First-principles data

formula & symmetry & case & measured & theory & remark & result \\
\hline
RuAu₂Zn₅ & I4/mmm, #139 & - & - & r2SCAN & - & worst-axis resistivity scaling figure of merit ρ0 × λ 30.2 ×10⁻¹⁶ Ω m² \\
La₂Zn₃Al & Imm2, #44 & - & - & r2SCAN & - & La 5d partial density of states at the Fermi level per eV per La atom 1.45; La 4f partial density of states at the Fermi level per eV per La atom 0.10; Zn 3d partial density of states at the Fermi level per eV per Zn atom 0.015; Al 3p partial density of states at the Fermi level per eV per Al atom 0.68 \\
Y₃Rh₂AgIn₃ & P-62m, #189 & - & - & r2SCAN & - & width of the energy range where the principal components of Re ε differ in sign 0.00 eV; average interband contribution to Im(ε) in the 800–2500 nm range 31 \\
CaPb(CO₃)₂ & R-3, #148 & - & - & r2SCAN & - & C-site Vzz 3.01 ×10²¹ V/m²; EFG asymmetry (C) 0.00; O-site Vzz 11.9 ×10²¹ V/m²; EFG asymmetry (O) 0.94; magnitude of the O quadrupole coupling constant 7.34 MHz; position of the highest-frequency peak in the oxygen NQR spectrum 1.96 MHz \\
Tutton salt Tl₂Cu(SO₄)₂·6H₂O & - & - & - & r2SCAN & - & nearest-neighbour H–O distance 0.98 angstrom; nearest-neighbour S–O distance 1.48 angstrom; nearest-neighbour Cu–O distance 1.95 angstrom; nearest-neighbour Tl–O distance 2.86 angstrom \\
PbNi(SeO₃)₂ & Cmc2₁, #36 & at 300 K & - & r²SCAN+U & - & median group velocity of heat-carrying phonons along the direction of lowest thermal conductivity 1.4 km/s; median phonon scattering time for heat-carrying modes in the direction of poorest heat conduction 7.0 ps \\
NaBiS2 & C2/c & - & NaBiS2 (alloy, Fm-3m): band gap = 1.4 eV (nanostructure, optical absorption) & r²SCAN+rVV10 & - & calculated minimum direct band gap 1.12 eV \\
Sc₂NiIrGa₄ & Amm2, #38 & - & - & r2SCAN & - & width of the energy range where the principal components of Re ε differ in sign 0.00 eV; average interband contribution to Im(ε) in the 800–2500 nm range 29 \\
LaVN₂ & C2, #5 & - & - & r2SCAN & - & logarithmic volume derivative of the magnetic moment 1.95; bulk modulus of elasticity 136 GPa \\
ScZr₂Pd₂ & P4/mbm, #127 & - & - & r2SCAN & - & magnitude of the Zr quadrupole coupling constant 14.5 MHz; position of the highest-frequency peak in the zirconium NQR spectrum 4.21 MHz; Pd-site Vzz 12.5 ×10²¹ V/m²; EFG asymmetry (Pd) 0.06; magnitude of the Pd quadrupole coupling constant 199 MHz; position of the highest-frequency peak in the palladium NQR spectrum 59.8 MHz \\
BaAuGa₃ & Cmcm, #63 & - & - & r2SCAN & - & bare plasma frequency ωpl 4.95 eV; root mean square (RMS) electron velocity on the Fermi surface 7.99 ×10⁵ m/s; electrical resistivity times electron MFP 16.9 ×10⁻¹⁶ Ω m²; ωp,min 4.34 eV; max. plasma freq. 5.53 eV; product of resistivity and electron mean free path along the most favourable axis 13.8 ×10⁻¹⁶ Ω m² \\
Pt₂In₂Te₅ & P6₃/mmc, #194 & - & - & r²SCAN+rVV10 & - & E_form -0.41 eV per atom \\
CsLaSiO₄ & P2₁/m, #11 & - & - & r2SCAN & - & E above hull 26 meV atom⁻¹; cohesive energy 6.06 eV per atom; volumetric mass density 4.62 g/cc \\
yttrium oxycarbonate & Cmcm, #63 & - & - & r2SCAN & - & shear modulus G 57 GPa; Young's modulus E 151 GPa \\
Ta4Ir & I4/m & - & - & r2SCAN & - & DOS at the Fermi level 0.55 per eV per atom \\
CrTiVSe4 & Cm & at 300 K & - & r2SCAN & - & median mean free path Λ of thermal energy carriers 37 nm; median vg of heat-carrying phonons 2.5 km/s; κ-weighted median phonon relaxation time 14 ps \\
PrMg (111) (Pm-3m)/La₄Ti₃O₁₂ (0001) (R-3) junction & - & - & - & r²SCAN+rVV10 & - & shortest nearest-neighbour distance across the interface 2.04 angstrom; interface dipole Δ 1.51 eV \\
GeSi₂As₃ & C2/m, #12 & - & - & r²SCAN+rVV10 & - & E_form -0.09 eV per atom \\
AgCuAl₂O₄ & P-6m2, #187 & - & - & r²SCAN with spin–orbit coupling & The undoped crystal's own electrons and holes change the coefficient by 10 μV/K or more up to 10¹⁸ per cm³ at 900 K, and the second set's often at heavier doping and lower temperature too. Those values hang on the gap, and on giving electrons and holes the same relaxation time. r2SCAN usually makes a gap too narrow. HSE06 gives these bands a gap of 2.34 eV & intrinsic a-axis conductivity normalised by the relaxation time τ at 900 K 0.0060 ×10¹⁸ per Ω m s; c-axis electrical conductivity per relaxation time σ/τ of the undoped material at 900 K 0.0088 ×10¹⁸ per Ω m s \\
ZrTe4 & P4/mcc & - & - & PBEsol with spin–orbit coupling & - & electrical resistivity at 300 K 67.0 micro-ohm cm \\
magnesium tetraboride & Pnma, #62 & - & - & r²SCAN with spin–orbit coupling & - & valence-band spin splitting 0.00 meV; spin-splitting parameter α of the valence band 0.00 eV Å; CB spin splitting 0.00 meV; conduction band spin splitting parameter αc 0.00 eV Å \\
NaSr₂AgCl₆ & R3, #146 & - & - & PBEsol & without LO-TO splitting & highest optical phonon frequency at Γ 216 cm-1 \\
Y3RuAl3Ge2 & P-62m & - & - & r2SCAN & - & ratio of absorption cross-section to particle volume for a small sphere suspended in water at wavelengths of 400 to 700 nm 9.2 μm²/μm³; ratio of absorption cross-section to particle volume for a small sphere suspended in water at wavelengths of 700 to 1350 nm 3.5 μm²/μm³ \\
amorphous Nb2O5 & - & F on O's site & - & HSE06 & this method missed its lab check; a learned potential made the glass; only 2 of 6 sites gave a value & trap level σ over sites (vertical transition -1 → 0, energies from Ev) 0.27 eV \\